Simulation summary

orthorhombic Hf3Zr2TiAg6 (Cmm2) by MS-PBEl → electronic density of states near the Fermi level (within about 0.4 eV) 0.527 states/eV per atom
Cmce P(010) on Pnma MoO3(100) by r2SCAN+rVV10 with HSE06 band edges → band offset VBM(P) − VBM(MoO3) 3.03 eV, band offset CBM(P) − CBM(MoO3) 0.215 eV
orthorhombic MgCoZn (Imma) by r²SCAN → stiffness coefficient c11 198 GPa, stiffness coefficient c12 27.5 GPa, stiffness coefficient c13 71.8 GPa, stiffness coefficient c22 157 GPa, stiffness coefficient c23 75.1 GPa, stiffness coefficient c33 168 GPa
tetragonal AgCu2AsS4 (I-4) by an optimally tuned hybrid with spin-orbit coupling → calculated energy band gap 1.19 eV
Cr4Ru, (100) film, ~10 Å slab cut parallel to the {210} planes of the cubic parent structure by r²SCAN → work function Φ 4.31 eV
tetragonal Ba2Pt4ZnGa3 (P-4m2) by r²SCAN → hyperbolic window width 0.00 eV, avg. Im ε_inter for λ from 800 to 2500 nm 34
BN (P63/mmc) by HSE → optical dielectric constant 3.54, real part of the refractive index 1.88, optical anisotropy Δn 0.529, optical reflectivity at photon energies below Eg 0.094, αel 2.07 Å³ per formula unit [lab value: electronic permittivity 2.86 (hexagonal (hBN), along c, optical measurements), refractive index 1.8 (hexagonal), size of the birefringence 0.9 (hexagonal layered (hBN), single crystal, at 250 nm, optically negative, imaging spectroscopic ellipsometry)]
orthorhombic ZrCuAl (Imma) by r²SCAN (remark: doubtful) → electronic density of states near the Fermi level (within about 0.2 eV) 0.514 states/eV per atom, maximum local spin moment 0.722 μ_B
rhombohedral Ca5Mn8O13 (R3m) by r2SCAN+U shifted to the HSE06 gap → static refractive index n(0) 1.98, optical dielectric constant 3.92, n(589 nm) 2.03, long-wavelength birefringence 0.015, 589 nm birefringence 0.019, constringence 29
SrCaAl2Si2N6 (P1) by HSE → calculated Eg (direct) 4.63 eV
trigonal SrGeTeO6 (P312), tellurium self-interstitial by r2SCAN with HSE06 band edges (remark: further charges may be stable) → zero-phonon line for electron capture in charge state +3 2.89 eV, reorganization energy for electron capture by the q = +3 defect 1.04 eV, ⟨ħω⟩ (e⁻ capture, initial q = +3) 51 meV, S (Huang–Rhys, lower bound) for e⁻ capture at q = +3 20.2, classical CC-diagram barrier to nonradiative electron trapping by a defect of charge +3 0.82 eV, Eem (radiative e⁻ capture, initial charge +3) 1.85 eV
Ca3Rh4P4 (Immm) by r²SCAN → reflectance at 450 nm 44 %, reflectance at 550 nm 50 %, reflectance at 633 nm 53 %, reflectance at 650 nm 52 %
orthorhombic MnFePt2Ni4 (Pmm2), -1.6% biaxial strain parallel to (001) by GGA-PBEsol → cell volume per atom 11.9 Å^3/atom
CaRhIn2 (Cmcm) by r²SCAN → Ca 3d PDOS at EF (states/eV/Ca atom) 0.27, Rh 4d PDOS at EF (states/eV/Rh atom) 0.47, In 5s PDOS at EF (states/eV/In atom) 0.051, In 5p PDOS at EF (states/eV/In atom) 0.44
TiW2Rh9 (P4/mmm) by r²SCAN → cell volume per atom 14.1 Å^3/atom
trigonal RhPd7Pt4 (P-3m1) by r²SCAN → nearest-neighbour Rh–Pd distance 2.72 Å, first-neighbor distance r(Pd–Pd) 2.75 Å, first-neighbor distance r(Pt–Pt) 2.75 Å
cubic Cu7Ag (Fm-3m) by r²SCAN → ε2^inter(3 eV) 6.4, ε2^inter(5 eV) 6.4
marcasite-type OsTe2, nitrogen at the tellurium position, optimal growth conditions for forming the defect by r2SCAN with HSE06 band edges (remark: further charges may be stable) → ΔHf (EF = E_VBM + Eg/2) 4.84 eV
tetragonal Sc5PtCu2 (I4/mcm) by r²SCAN → hyperbolic window width 0.00 eV, avg. Im ε_inter for λ from 800 to 2500 nm 39
triclinic TmMoO4Br (P-1) by r²SCAN → hole eff. mass (a direction) 0.38 m₀
Mn2P3O10 (P21/m) by HSE → largest unsigned sphere-projected magnetic moment among manganese sites 3.80 μ_B
tetragonal VPd5As (P4/mmm) by r²SCAN → modulus of elasticity in shear 62.4 GPa, E-modulus 167 GPa, Poisson's ratio 0.33, density ρ 10.1 g cm⁻³, bulk modulus (K) 168 GPa, elastic anisotropy index Aᵁ 0.25
tetragonal HfMnRh2 (P4/mmm) by r²SCAN → normalized volume derivative of the magnetic moment, (V/M)(dM/dV) 0.37, bulk modulus (K) 188 GPa
CaRuF6 (P312) by r²SCAN → electric field gradient Vzz at Ca -1.40 ×10²¹ V/m², (Vxx − Vyy)/Vzz at the Ca site 0.20, magnitude of e²qQ/h at the Ca site 1.38 MHz, highest-frequency Ca NQR line 0.294 MHz, electric field gradient Vzz at Ru 24.8 ×10²¹ V/m², (Vxx − Vyy)/Vzz at the Ru site 0.05
Ca5P3H (P63/mcm), (10-11) surface, ending in half a plane of Ca2H over P, from the bulk band edges by r²SCAN → surface electron affinity 2.11 eV
orthorhombic BaPdGe2 (Pmmn) by r²SCAN → ε2^inter(0.5 eV) 19, ε2^inter(0.75 eV) 13, ε2^inter(1 eV) 10, ε2^inter(1.25 eV) 9.8, ε2^inter(1.5 eV) 13, ε2^inter(2 eV) 12
Au(100)/ZnSb(010) Schottky contact, fit 2 by r2SCAN+rVV10 with HSE06 band edges (remark: this method failed a lab check: a barrier's change between two metals on one substrate) → electron injection barrier 0.649 eV
orthorhombic NiIr2 (Immm) by PBEsol + SOC → high-energy cut-off of the phonon spectrum 31 meV
orthorhombic Ba2Pb (Pnma) by r²SCAN → hole effective mass along b 0.15 m₀, mh* along c 0.98 m₀, hole eff. mass (a direction) 1.2 m₀
orthorhombic CoCu5 (Cmmm) by r²SCAN → lowest optical-branch frequency at the BZ center (negative for an imaginary mode) 159.2 cm^-1
triclinic Rb3Pr3P4S16 (P-1), rubidium-on-praseodymium antisite defect, 2i Wyckoff site with reduced coordinates (0.26, 0.72, 0.26) by HSE (remark: 4f levels left out) → charge-state transition level (0/-1) referenced to the VBM 0.70 eV, charge-state transition level (0/-1) under the CBM 2.57 eV, charge-state transition level (-1/-2) referenced to the VBM 0.81 eV, charge-state transition level (-1/-2) under the CBM 2.46 eV
Sr3Ag8In3 (C2/m) by r²SCAN → plasma energy ħω_p 3.98 eV, root-mean-square Fermi velocity 5.90 ×10⁵ m/s, resistivity–mean free path product (ρλ) 19.8 ×10⁻¹⁶ Ω m², min. plasma freq. 3.50 eV, Drude plasma energy (maximum over directions) 4.30 eV, product of bulk resistivity and mean free path (ρ0λ) along the optimal axis 16.3 ×10⁻¹⁶ Ω m²